MnGeO<sub>4</sub> (No. 109) / r²SCAN+U shifted to the HSE06 gap / n(0): 2.38 / high-frequency dielectric constant: 5.67 / index of refraction at 589 nm: 2.51 / Δn(λ → ∞): 0.160 / refractive-index anisotropy at 589 nm: 0.169 / direct absorption onset at α = 1 μm⁻¹: 3.23 eV
NbO<sub>5</sub>P (No. 85), hole carriers / r²SCAN with spin–orbit coupling / thermoelectric power (TEP) at 900 K with doping of 1e+18 per cubic centimetre: 863 μV/K / thermoelectric power (TEP) at 900 K with doping of 1e+19 per cubic centimetre: 665 μV/K / thermoelectric power (TEP) at 900 K with doping of 1e+20 per cubic centimetre: 467 μV/K / thermoelectric power (TEP) at 900 K with doping of 1e+21 per cubic centimetre: 270 μV/K
ordered AlP<sub>0.75</sub>As<sub>0.25</sub> (No. 115), uniaxial strain ε = +1.6% along [100] / GGA-PBEsol / lowest ω<sub>opt</sub>(Γ) (< 0 if imaginary): 92.70 1/cm / average κ<sub>L</sub> at 300 K: 40.99 W m-1 K-1 / phonon thermal conductivity perpendicular to the c-axis at 300 K: 46.82 W m-1 K-1 / lattice thermal conductivity κ<sub>L</sub> along c at 300 K: 29.35 W m-1 K-1 / orientation-averaged phonon thermal conductivity at 300 K for isotopically pure material: 40.99 W m-1 K-1
SrAuZn2In (Imm2) / r²SCAN / average Bader charge of Sr: 1.42 e / average Bader charge of Au: -1.20 e / average Bader charge of Zn: -0.15 e / average Bader charge of In: 0.07 e
Ga<sub>6</sub>RuMg<sub>2</sub> (No. 164) / r²SCAN / resistivity–mean free path product along the worst axis: 20.3 ×10⁻¹⁶ Ω m²
Ca3Te2Se (P63/mmc) / HSE / theoretical minimum direct energy gap: 3.45 eV / theoretical band gap in the presence of spin-orbit coupling: 2.14 eV
Pt<sub>3</sub>VTa<sub>2</sub> (No. 51) / r²SCAN / V<sub>zz</sub>(Ta): 1.83 ×10²¹ V/m² / absolute value of eQV_zz/h at the tantalum nucleus: 140 MHz / Ta NQR frequency ν<sub>NQR</sub> (highest line): 29.9 MHz / V<sub>zz</sub>(V): 1.76 ×10²¹ V/m² / vanadium electric field gradient (EFG) asymmetry parameter: 0.90
InAu<sub>5</sub>La<sub>6</sub> (No. 71) / r²SCAN / absorptive part of the interband relative permittivity at 0.5 eV: 75 / absorptive part of the interband relative permittivity at 0.75 eV: 42 / absorptive part of the interband relative permittivity at 1 eV: 29 / absorptive part of the interband relative permittivity at 1.25 eV: 24 / absorptive part of the interband relative permittivity at 1.5 eV: 20 / absorptive part of the interband relative permittivity at 2 eV: 16
In<sub>2</sub>MnF<sub>8</sub> (No. 12) / HSE / largest sphere-integrated Mn moment magnitude: 4.17 Bohr magnetons
Pd<sub>3</sub>Ru<sub>3</sub>Ta<sub>2</sub> (No. 47), point defect In<sub>Pd</sub> (next to 2 Pd, 6 Ru and 4 Ta), 1 of 12 replaced / r²SCAN / ΔE<sub>sub</sub>: 0.33 eV
In<sub>2</sub>AuCa<sub>6</sub> (No. 136) / r²SCAN / N(E<sub>F</sub>) with SOC: 0.36 per eV per atom
Cu<sub>9</sub>YCa<sub>2</sub> (No. 166) / r²SCAN / V<sub>zz</sub>(Ca): -0.69 ×10²¹ V/m² / calcium electric field gradient (EFG) asymmetry parameter: 0.00 / absolute value of eQV_zz/h at the calcium nucleus: 0.680 MHz / Ca NQR frequency ν<sub>NQR</sub> (highest line): 0.146 MHz / V<sub>zz</sub>(Y): 7.53 ×10²¹ V/m² / yttrium electric field gradient (EFG) asymmetry parameter: 0.00
NbMoSe<sub>4</sub> (No. 51) / PBEsol+DMFT / largest persistent d-electron local moment in the paramagnet: 0.195 Bohr magnetons / largest unscreened (instantaneous) d-shell local moment: 1.777 Bohr magnetons / quasiparticle mass enhancement 1/Z: 1.142
gadolinium orthoferrite (FeGdO3) / PBEsol, under hydrostatic pressure / bulk elastic modulus: 180 GPa; vs expt.: bulk modulus 182.9 GPa (orthorhombic perovskite, single crystal, high-pressure single-crystal X-ray diffraction)
ZnPd<sub>3</sub>La<sub>2</sub>Si<sub>4</sub> (No. 115) / r²SCAN / ε<sub>1</sub> at 633 nm: 2.4 / Im(ε) at 633 nm: 16
K4ZnAs2 (R-3m) / r²SCAN and r²SCAN+rVV10 / maximum polar-mode LO frequency ω<sub>LO</sub>: 346 1/cm
Ba2TmMoO6 (I4/mmm) / r²SCAN+U shifted to the HSE06 gap / n(0): 2.19 / high-frequency dielectric constant: 4.79 / index of refraction at 589 nm: 2.28 / Δn(λ → ∞): 0.061 / refractive-index anisotropy at 589 nm: 0.058 / direct absorption onset at α = 1 μm⁻¹: 3.09 eV
MoNa<sub>2</sub>O<sub>2</sub>Se<sub>2</sub> (No. 15) / HSE (remark: doubtful: it relaxed to a cell whose proportions differ from the given one's by over 8%) / lowest ω<sub>opt</sub>(Γ) (< 0 if imaginary): 37.50 1/cm
Al2H2FBr3 (P3m1) / HSE06+D3 / theoretical E<sub>g</sub>: 2.18 eV
single-layer SnSe contacted by Ga(010) / r²SCAN+rVV10 with HSE06 band edges (remark: the sheet didn't stay whole; this method failed a lab check: a barrier's change between two contacts, against spectra) / barrier height Φ<sub>Bn</sub>: 0.695 eV / barrier height Φ<sub>Bp</sub>: 0.850 eV
Tb6OsI10 (P-1) / r²SCAN+rVV10 / one-dimensional r.m.s. amplitude of vibration of terbium atoms at 0 K: 0.037 angstrom / one-dimensional r.m.s. amplitude of vibration of osmium atoms at 0 K: 0.030 angstrom / one-dimensional r.m.s. amplitude of vibration of iodine atoms at 0 K: 0.046 angstrom
YKO<sub>2</sub> (No. 166), temperature: 600 K / r²SCAN / cutoff frequency for 50% of the phonon heat transport in 100 nm grains: 114 1/cm / cutoff frequency for 90% of the phonon heat transport in 100 nm grains: 256 1/cm
ordered Mg<sub>0.6</sub>Hg<sub>0.4</sub>Se (No. 119) / r²SCAN+rVV10 (remark: without LO-TO splitting) / maximum zone-center phonon frequency (no LO-TO splitting): 320 1/cm
huanzalaite (WMgO<sub>4</sub>) / r²SCAN+U / shear modulus: 70 GPa / E-modulus: 182 GPa